Computed values

Task: estimate the DFT-HSE06 result for double perovskite Ba2ScNbO6 in Fm-3m.
Answer: computed bandgap energy 4.2 eV

Q: What does r²SCAN+rVV10 give for AgK2PS4 in P-1, triclinic?
A: The bulk elastic modulus is 24 GPa.

Task: estimate the r²SCAN+D3(BJ)+SOC result for a neutral yttrium-on-platinum antisite defect in Pt2YMg in Fm-3m, cubic (pure-element reservoirs, 32-atom supercell) (remark: doubtful: it includes the strain energy of another functional's geometry).
Answer: defect formation enthalpy ΔHf 1.9 eV

Q: What does DFT-r2SCAN give for a (001) slab of Fe3N in C222_1, orthorhombic (3 Fe termination above N)?
A: The WF is 4.6 eV.

Q: What does DFT-r2SCAN give for Nb5Rh in Cmmm?
A: The plasma energy ħω_p is 5.34 eV, the Fermi-surface rms average of vF is 5.44 ×10⁵ m/s, the ρ·λ is 10.2 ×10⁻¹⁶ Ω m², the smallest principal plasma frequency is 4.42 eV, the maximum plasma frequency is 5.98 eV and the electrical resistivity times electron mean free path (ρ·λ) for transport along the best axis is 8.23 ×10⁻¹⁶ Ω m².

Task: estimate the r²SCAN+rVV10 result for Fd-3m NdMg2(100) on Fd-3m Si(100) (remark: this method failed a lab check: work of separation).
Answer: interface separation energy 2.79 J/m^2

Q: What does r²SCAN+rVV10 give for CsAgLaBr5 in C2/c?
A: The splitting of the top two valence bands is 0.10 eV.

Task: estimate the r²SCAN+rVV10 result for MnNi2Te6 in C2/m, monoclinic.
Answer: worst-axis ρ0λ 32.5 ×10⁻¹⁶ Ω m²

Q: What does r²SCAN+rVV10 give for NaReCl6 in C2/m?
A: The valence band DOS mass is 8.0 m_e, the effective density of states for holes at T = 300 K is 5.6e+20 cm⁻³ and the VB1–VB2 splitting in the spin channel of the VBM is 0.11 eV.

Task: estimate the DFT-r2SCAN result for Tc4Ti4Sr7BaO24 in Pmmm, orthorhombic.
Answer: G 108 GPa and Young's modulus E 273 GPa

Task: estimate the DFT-r2SCAN result for AlAu2LaGe in P4/nmm, tetragonal.
Answer: reflectance at 450 nm 50 %, reflectance at 550 nm 50 %, reflectance at 633 nm 48 % and reflectance at 650 nm 49 %

Task: estimate the r²SCANh result for GdAlO3 perovskite in Pnma.
Answer: computed bandgap energy 6.6 eV
When GdAlO3 (Pnma) is measured, the optical gap is 7.08 eV (host exciton energy).